DFT results

| compound | space group | case | method | V/N [Å3/atom] | measured |
|---|---|---|---|---|---|
| Ba₃Ga₂Sn₄ | C2/m | - | r2SCAN | 32.4 | - |
| FeRh₅ | Cmmm | - | r2SCAN | 13.5 | - |
| NiFe | Pm-3m | - | PBEsol | 11.1 | NiFe (P4/mmm): volume = 11.49 Å³/atom (diffraction) |
| cubic BaNbO₃ | - | at 15 GPa | PET-OMAD-S (machine-learned potential) | 12.6 | BaNbO3 (Pm-3m) at ambient pressure: volume = 13.18 Å³/atom (diffraction) |
| Sr4H7 | P-43m | - | r2SCAN | 18.4 | - |
| HfSbBi | P4/nmm | - | PET-OMat-S (machine-learned potential) | 26.4 | - |
| Sr2PtH6 | Cmce | - | r2SCAN | 12.1 | - |
| Y₄ZnS₃ | R-3m | - | r2SCAN | 22.1 | - |
| CrRh₇ | Fm-3m | - | r2SCAN | 13.7 | - |
| beryllium diphosphide | C2/c | - | r2SCAN | 15.8 | - |
| Ba₂Au₃ZnGa₄ | P-4m2 | - | r2SCAN | 22.6 | - |
| Ag₂In₆Sn | C2/m | - | r2SCAN | 25.7 | - |